DFT results

Q: What does r²SCAN with HSE06's opening give for amorphous SiO2/largely crystalline HfO2 with an oxide layer of 50% Pb and 50% Ti (remark: a learned potential made the glass)?
A: The calculated slab energy gap (Ec − Ev) is 4.209 eV.

Task: estimate the r²SCAN result for copper(II) pyrovanadate (P1̄, triclinic).
Answer: shear elastic modulus 39.0 GPa, elastic modulus 100 GPa, Poisson's ratio (μ) 0.29, density 4.24 g/cm³, bulk modulus of elasticity 70.5 GPa and universal elastic anisotropy index 1.2
In experiments on it, the bulk modulus is 67 GPa (give or take 8, at room temperature, by x-ray diffraction under pressure, on a single crystal). In experiments on Cu2V2O7 (β (ziesite), C2/c), the density is 3.86 g/cm³ (measured specific gravity, synthetic).